At the DFT (PBEsol) level, tetragonal ordered Hf0.5Zr0.5B (P4/mmm) shows a frequency of the lowest Γ-point optical mode (negative values denote imaginary frequencies) of 142.0 cm⁻¹, a phonon-limited in-plane resistivity ρ_ab at room temperature of 9.567 micro-ohm cm, a phonon contribution to the c-axis resistivity at room temperature of 9.598 micro-ohm cm, an EPC constant λ of 0.443 and an electronic mean free path ℓ at room temperature of 7.819 nm.

According to DFT (PBEsol), zinc-blende Si0.5Ge0.5 (under biaxial strain of -1% in the (001) plane) has a direction-averaged hole mass m_h (harmonic mean) of 0.149 m0, a G_VRH of 57.91 GPa, a polycrystalline Young's modulus (Hill) of 141.8 GPa, an energy relative to the unstrained structure of 2.072 meV/atom and an average in-plane stress (tensile positive) of -1.534 GPa.

At the hybrid DFT (HSE06) level, orthorhombic ordered Sn0.5Ge0.5Se (Pmc2_1) shows a theoretical band gap of 1.13 eV.

According to r2SCAN+rVV10, tetragonal YSbTe4 (P4/nmm) has an atomic volume of 29.8 Å3/atom.

According to DFT (r2SCAN), CoGeSe3 (P42/mcm) has a maximum on-site magnetic moment of 2.23 μ_B, a magnetic polarization J of 0.00 T and an energy of the lowest non-ferromagnetic order relative to the ferromagnetic state of -138 meV per magnetic atom.

According to hybrid DFT (HSE06), orthorhombic LuLaSe3 (Cmcm) has a theoretical band gap of 1.13 eV.

According to DFT (r2SCAN), tetragonal AlPdBa (I4_1md) has a total magnetic moment per atom of 0.00 Bohr magnetons per atom.

According to r2SCAN+rVV10, orthorhombic TiHgK2O4 (Amm2) has an atomic volume of 15.8 Å3/atom.

At the DFT (r2SCAN) level, orthorhombic W2NaO6 (Cmcm) shows a ρ of 7.17 g/cm^3, an E_coh of 6.02 eV atom⁻¹ and an electronic DOS g(E_F) of 0.133 per eV per atom.

According to DFT (PBEsol), Heusler SnPd2Y has an atomic volume of 18.7 Å3/atom. In experiments on it, the volume is 18.96 Å³/atom (diffraction).

At the DFT (r2SCAN) level, Ba2PbHfO6 (R-3) shows a ρ of 8.32 g/cm^3, a decomposition energy ΔE_d (compound minus competing phases) of -1 meV/atom and an E_coh of 5.82 eV atom⁻¹.

At the DFT (r2SCAN) level, tetragonal SrRb2Cl4 (I-42d) shows a total magnetic moment per atom of 0.00 Bohr magnetons per atom.

At the r2SCAN0 level, cubic Li2NaSb (Fm-3m) shows a theoretical band gap of 2.27 eV.

According to DFT (r2SCAN), tetragonal Th3Si2 (P4/mbm) has an isochoric thermal pressure coefficient γ_V at room temperature from r²SCAN of 2.19 MPa/K.

According to PET-MAD-S 1.6+D3(BJ) (machine-learned potential), a two-dimensional structure of trigonal BiTeI (P3m1) (3 monolayers) has an energy of cleavage of 0.30 J/m2.

At the r2SCAN+rVV10 level, orthorhombic CaSrSi (Pnma) shows an enthalpy of formation of -0.56 eV atom⁻¹.

According to DFT (r2SCAN), Na2BeF4 (Fd-3m) has a total magnetic moment per atom of 0.00 Bohr magnetons per atom.

At the DFT (PBE) level, orthorhombic AuSrOBr (Cmcm) shows a ρ of 5.83 g/cm^3, a decomposition energy ΔE_d (compound minus competing phases) of 28 meV/atom and an E_coh of 3.87 eV atom⁻¹.

According to DFT (PBEsol), tetragonal HfO2 (P4_2/nmc) (shear strain of +1.5% between the [001] and [100] directions) has a one-third of the trace of the high-frequency dielectric tensor of 5.132. In the lab, unstrained HfO2 (phase not stated) shows an electronic permittivity of 4 (refractive index squared).

According to r2SCAN+rVV10, full-Heusler Fe2TaAl (Fm-3m) has a total magnetic moment per atom of 0.00 Bohr magnetons per atom.

According to PET-OMat-S (machine-learned potential), B2 MgAu (Pm-3m) (-2.4% uniaxial strain along [001], other dimensions held) has a frequency of the lowest Γ-point optical mode (negative values denote imaginary frequencies) of 197.9 cm⁻¹.

According to DFT (r2SCAN), BaNb2Si3O12 (P213) has a ρ of 3.78 g/cm^3, a decomposition energy ΔE_d (compound minus competing phases) of 45 meV/atom and an E_coh of 6.54 eV atom⁻¹.

At the r2SCAN+U level, CrGeO4 (I41md) shows a maximum on-site magnetic moment of 1.84 μ_B, a magnetic polarization J of 0.41 T, a spin polarization ratio at the Fermi energy (absolute value) of 100 % and an energy of the lowest non-ferromagnetic order relative to the ferromagnetic state of 30 meV per magnetic atom.

At the hybrid DFT (HSE06) level, PdIn2Se4 (C2/m) shows a theoretical smallest direct band-gap energy E_g,dir of 1.55 eV.

According to DFT (r2SCAN), tetragonal OsCuBa2O6 (I4/mmm) has a ρ of 7.78 g/cm^3, a decomposition energy ΔE_d (compound minus competing phases) of 12 meV/atom, an E_coh of 5.26 eV atom⁻¹ and an electronic DOS g(E_F) of 0.60 per eV per atom.

At the PET-OMat-S+D3(BJ) (machine-learned potential) level, a two-dimensional structure of trigonal MoSeTe (P-3m1) (4 monolayers) shows an energy of cleavage of 0.63 J/m2.

At the r2SCAN+rVV10 level, tetragonal RuCsP (P4/nmm) shows a maximum on-site magnetic moment of 0.01 μ_B, a magnetic polarization J of 0.01 T and a spin polarization ratio at the Fermi energy (absolute value) of 25 %.

According to DFT (r2SCAN), cubic SrB6 (Pm-3m) has an enthalpy of formation of -0.53 eV atom⁻¹. Experiment gives it a formation enthalpy of -50.4 kcal/mol, or -0.312 eV/atom (298 K).

According to r2SCAN+rVV10, CaY2ThTe6 (P21/m) has a ρ of 5.61 g/cm^3, a decomposition energy ΔE_d (compound minus competing phases) of 34 meV/atom and an E_coh of 4.85 eV atom⁻¹.

According to DFT (PBE), beta-CrRbCl3 (C2/m) has a theoretical smallest direct band-gap energy E_g,dir of 0.35 eV.

At the TPSS level, NaSbF6 (Fm-3m) shows an electron effective mass m* of 0.98 m0.

According to DFT (r2SCAN), hexagonal Mo2CuTe2I (P-6m2) has an atomic volume of 32.8 Å3/atom.